crystal & symmetry & system & theory & remark & volume per atom [Å³/atom] & lab value \\
\hline
GaIn2Mg & I-4m2 & - & DFT (r2SCAN) & - & 22 & - \\
C12H8N2O4Pd & P21/c & - & r²SCAN+rVV10 & - & 10 & - \\
SbS2 & C2/m & ε_biax = +0.5% in the (001) plane & SCAN+rVV10 & - & 23 & - \\
RuNbO4 & P-421m & - & DFT (r2SCAN) & - & 11 & - \\
MoWIr2Co4 & Cm & 2 + 2 superlattice & DFT (r2SCAN) & - & 13 & - \\
CoCaNa2O4 & I-4 & - & r²SCAN+U & - & 13 & - \\
C4H4O2 & P21 & at 1 GPa & r²SCAN+D3(BJ) & - & 9 & C4H4O2 (P21) at ambient pressure: volume 10.63 Å³/atom (190 K, diffraction) \\
rock-salt SnTe & - & -2.25% [001] uniaxial strain & DFT (LDA) & - & 30 & unstrained SnTe (Fm-3m): volume 31.45 Å³/atom (diffraction) \\
orthorhombic ScLaO3 & - & - & SCAN & - & 13 & volume 13.31 Å³/atom (diffraction) \\
Co2CaCP & Cmcm & - & DFT (r2SCAN) & - & 12 & - \\
Sn2In2Pt15Hf & P4/mmm & - & DFT (r2SCAN) & - & 16 & - \\
Mn4Pt4Ni & I4/mmm & - & SevenNet-0 (machine-learned potential) & not the ground state & 13 & - \\